Computed values

We ran r2SCAN on CaRhGa2 (No. 62) and found that its ΔE_hull is 0.0 meV atom⁻¹, its atomization energy per atom is 4.02 eV/atom, its electronic density of states at the Fermi level N(EF) is 0.31 per eV per atom, its unenhanced Sommerfeld coefficient γ is 2.92 mJ/(mol K²) and its density ρ is 6.26 g/cm3. When Hf4InSnC2 (No. 187) is calculated with r2SCAN, the ΔE_hull is 0.0 meV atom⁻¹, the atomization energy per atom is 6.62 eV/atom, the electronic density of states at the Fermi level N(EF) is 0.31 per eV per atom, the unenhanced Sommerfeld coefficient γ is 5.84 mJ/(mol K²), the density ρ is 11.55 g/cm3 and the SOC-corrected formation energy is -0.832 eV/atom. We ran r2SCAN on Cm6HfO12 (No. 148) and found that its ΔE_hull is 0.0 meV atom⁻¹, its atomization energy per atom is 6.77 eV/atom, its electronic density of states at the Fermi level N(EF) is 0.35 per eV per atom, its unenhanced Sommerfeld coefficient γ is 0.99 ×10⁻⁴ k_B/K per atom, its density ρ is 11.05 g/cm3 and its net magnetisation is 40 μB per formula unit. When ZrNiCu4 (No. 216) is calculated with PBEsol+DMFT, the linear specific heat coefficient γ is 4.854 mJ/(mol K²). When TaVCu6Zn4 (No. 139) is calculated with PBEsol+DMFT, the linear specific heat coefficient γ is 15.54 mJ/(mol K²). When SrMgAuZn2 (No. 44) is calculated with r2SCAN, the ΔE_hull is 50 meV atom⁻¹, the atomization energy per atom is 2.39 eV/atom, the electronic density of states at the Fermi level N(EF) is 0.51 per eV per atom, the unenhanced Sommerfeld coefficient γ is 6.00 mJ/(mol K²), the density ρ is 6.65 g/cm3 and the SOC-corrected formation energy is -0.424 eV/atom. We ran r2SCAN on Sc4PdAgGa2 (R-3m) and found that its ΔE_hull is 14 meV atom⁻¹, its atomization energy per atom is 4.23 eV/atom, its electronic density of states at the Fermi level N(EF) is 0.51 per eV per atom, its unenhanced Sommerfeld coefficient γ is 9.52 mJ/(mol K²) and its density ρ is 5.86 g/cm3. We ran r2SCAN+rVV10 on Na2PbBiCl8 (No. 10) and found that its ΔE_hull is 66 meV atom⁻¹, its atomization energy per atom is 2.98 eV/atom, its electronic density of states at the Fermi level N(EF) is 0.25 per eV per atom, its unenhanced Sommerfeld coefficient γ is 7.1 mJ/(mol K²), its density ρ is 3.74 g/cm3 and its SOC-corrected formation energy is -1.383 eV/atom. When Hf7TiO16 (P1) is calculated with a learned potential, quasi-harmonic to first order, at constant pressure, without any electrons' part, on a structure that the potential relaxed and DFT didn't, the Cp at 300 K (MLIP) is 451 J/(mol K). When Ni2InSb (No. 187) is calculated with PBEsol+DMFT, the linear specific heat coefficient γ is 6.468 mJ/(mol K²). We ran r2SCAN+U on Ca3Ni3PdO8 (R-3m) and found that its molar heat capacity at constant volume at 50 K is 27 J/(mol K), its molar heat capacity at constant volume at 100 K is 106 J/(mol K), its molar heat capacity at constant volume at 200 K is 234 J/(mol K), its molar heat capacity at constant volume at 298 K is 297 J/(mol K), its molar heat capacity at constant volume at 600 K is 352 J/(mol K) and its molar heat capacity at constant volume at 1000 K is 366 J/(mol K). When Cr2ZnN (No. 63) is calculated with PBEsol+DMFT, the linear specific heat coefficient γ is 12.452 mJ/(mol K²). When infinite-layer barium cuprate (BaCuO2) is calculated with r2SCAN+U, harmonic, at constant volume, the harmonic isochoric heat capacity at 298 K from r2SCAN with a Hubbard U correction is 88.0 J/(mol K). When delafossite PdCoO2 (No. 166) ((0001) in-plane biaxial strain of -1.2%) is calculated with PBEsol+DMFT, the linear specific heat coefficient γ is 1.348 mJ/(mol K²). In experiments on unstrained PdCoO2 (R-3m), the Sommerfeld coefficient is 1.28 mJ/(mol K²). We ran r2SCAN on V4MnRh5 (No. 123) and found that its ΔE_hull is 36 meV atom⁻¹, its atomization energy per atom is 5.33 eV/atom, its electronic density of states at the Fermi level N(EF) is 0.81 per eV per atom, its unenhanced Sommerfeld coefficient γ is 19.1 mJ/(mol K²) and its density ρ is 9.38 g/cm3. When SrNi12B6 (No. 166) is calculated with r2SCAN, the ΔE_hull is 0.0 meV atom⁻¹, the atomization energy per atom is 5.34 eV/atom, the electronic density of states at the Fermi level N(EF) is 0.47 per eV per atom, the unenhanced Sommerfeld coefficient γ is 21.1 mJ/(mol K²) and the density ρ is 7.39 g/cm3. We ran PBEsol+DMFT on ZrTiGe2Si2 (No. 5) and found that its linear specific heat coefficient γ is 5.478 mJ/(mol K²). When YCo2Ga (No. 166) is calculated with r2SCAN, the ΔE_hull is 147 meV atom⁻¹, the atomization energy per atom is 4.34 eV/atom, the electronic density of states at the Fermi level N(EF) is 0.50 per eV per atom, the unenhanced Sommerfeld coefficient γ is 4.72 mJ/(mol K²) and the density ρ is 6.37 g/cm3. We ran r2SCAN on Mg2NiCu3 (No. 166) and found that its ΔE_hull is 0.0 meV atom⁻¹, its atomization energy per atom is 3.43 eV/atom, its electronic density of states at the Fermi level N(EF) is 0.33 per eV per atom, its unenhanced Sommerfeld coefficient γ is 4.62 mJ/(mol K²) and its density ρ is 6.02 g/cm3. When Ni2P (P-62m) is calculated with r2SCAN, the equilibrium volume at 300 K is 11.07 Å^3/atom, the mass density at 300 K is 7.42 g/cm3, the bulk modulus without zero-point or thermal effects is 206 GPa, the volumetric elastic modulus at 0 K is 201 GPa, the volumetric elastic modulus at 300 K is 192 GPa and the isobaric heat capacity at 300 K is 71.1 J/(mol K). Measurements on Ni2P (P-62m) find a volume of 11.17 Å³/atom (diffraction), a density of 7.33 g/cm³ (300 K) and a heat capacity of 64.81 J/(mol K) (298 K). We ran r2SCAN on NbMnFeGa (No. 216) and found that its ΔE_hull is 104 meV atom⁻¹, its atomization energy per atom is 4.43 eV/atom, its electronic density of states at the Fermi level N(EF) is 0.30 per eV per atom, its unenhanced Sommerfeld coefficient γ is 2.88 mJ/(mol K²) and its density ρ is 7.91 g/cm3. We ran r2SCAN on TbAg2Si2 (No. 139) and found that its ΔE_hull is 0.0 meV atom⁻¹, its electronic density of states at the Fermi level N(EF) is 0.19 per eV per atom, its unenhanced Sommerfeld coefficient γ is 2.25 mJ/(mol K²) and its density ρ is 7.79 g/cm3. We ran r2SCAN on V13Mn2 (No. 2) and found that its ΔE_hull is 14 meV atom⁻¹, its atomization energy per atom is 4.52 eV/atom, its electronic density of states at the Fermi level N(EF) is 1.14 per eV per atom, its unenhanced Sommerfeld coefficient γ is 40.4 mJ/(mol K²) and its density ρ is 6.65 g/cm3. We ran PBEsol+DMFT on Sr2Cu2O5 (Pbam) (-3% uniaxial strain along [001], other dimensions held) and found that its linear specific heat coefficient γ is 1.593 mJ/(mol K²). We ran r2SCAN on ScAu (No. 63) and found that its ΔE_hull is 0.0 meV atom⁻¹, its atomization energy per atom is 4.59 eV/atom, its electronic density of states at the Fermi level N(EF) is 0.82 per eV per atom, its unenhanced Sommerfeld coefficient γ is 3.86 mJ/(mol K²), its density ρ is 10.06 g/cm3 and its SOC-corrected formation energy is -0.908 eV/atom. Measurements on ScAu (Pm-3m) find a formation enthalpy of -152 kJ/mol. We ran PBEsol+DMFT on CaRu2S5O (Cm) (-2% uniaxial strain along [100]) and found that its linear specific heat coefficient γ is 10.368 mJ/(mol K²). We ran r2SCAN on HfSeTe (No. 216) and found that its lowest ω_opt(Γ) (< 0 if imaginary) is 48.55 cm^-1, its mean linear thermal expansivity at 300 K is 10.59 10⁻⁶/K, its overall Grueneisen parameter (T = 300 K) is 0.873, its Cp at 300 K is 73.05 J/(mol K) and its standard entropy at 298.15 K is 124.11 J/(mol K). We ran PBEsol+DMFT on SrRhO (No. 131) and found that its linear specific heat coefficient γ is 12.555 mJ/(mol K²). When Sr2Pt3Ga4Sn (No. 115) is calculated with r2SCAN, the ΔE_hull is 38 meV atom⁻¹, the atomization energy per atom is 4.33 eV/atom, the electronic density of states at the Fermi level N(EF) is 0.46 per eV per atom, the unenhanced Sommerfeld coefficient γ is 10.9 mJ/(mol K²), the density ρ is 9.30 g/cm3 and the SOC-corrected formation energy is -0.786 eV/atom. When CuPt3O6 (No. 65) is calculated with r2SCAN, the ΔE_hull is 0.0 meV atom⁻¹, the atomization energy per atom is 4.45 eV/atom, the electronic density of states at the Fermi level N(EF) is 0.16 per eV per atom, the unenhanced Sommerfeld coefficient γ is 3.7 mJ/(mol K²), the density ρ is 11.06 g/cm3 and the SOC-corrected formation energy is -0.664 eV/atom. We ran r2SCAN on Pd6Zn5 (No. 71) and found that its ΔE_hull is 46 meV atom⁻¹, its atomization energy per atom is 3.42 eV/atom, its electronic density of states at the Fermi level N(EF) is 0.20 per eV per atom, its unenhanced Sommerfeld coefficient γ is 5.3 mJ/(mol K²) and its density ρ is 10.02 g/cm3. When Ag2Sb (No. 12) is calculated with r2SCAN, the ΔE_hull is 102 meV atom⁻¹, the atomization energy per atom is 2.66 eV/atom, the electronic density of states at the Fermi level N(EF) is 0.33 per eV per atom, the unenhanced Sommerfeld coefficient γ is 2.37 mJ/(mol K²), the density ρ is 9.06 g/cm3 and the SOC-corrected formation energy is 0.103 eV/atom.